Computed values

BBr2O3RbZn2 (space group R32) / DD-r2SCANH with spin-orbit coupling / calculated band gap: 7.28 eV [lab value: optical gap = 5.79 eV (UV absorption edge)]
B2 LaMg, -2% uniaxial deformation along [001] / r2SCAN (remark: without LO-TO splitting) / highest-frequency Γ mode without LO–TO splitting: 202 1/cm
KNiSe2 (space group R-3m) / r2SCAN / mass density: 4.76 g/cm3 / decomposition energy (negative if stable): 116 meV/atom / cohesive energy per atom: 3.29 eV per atom / DOS(E_F): 0.55 per eV per atom
TmMgZn2 (space group Fm-3m) / r2SCAN / formation energy per atom: -0.36 eV per atom
InGaSb2 (space group P4/mmm) / PBE / density of states N(E) averaged over approximately E_F ± 0.2 eV: 0.642 states/eV per atom
Ti2MnRh5B2 (space group P4/mbm) / r2SCAN / mass density: 8.99 g/cm3 / decomposition energy (negative if stable): 47 meV/atom / cohesive energy per atom: 5.92 eV per atom / DOS(E_F): 0.34 per eV per atom
AlCuO4Si (space group I212121), at p = 3 GPa / SCAN / calculated smallest direct gap: 1.401 eV
cubic tripotassium bismuthide / GLLB-SC / effective mass of electrons: 0.16 m_e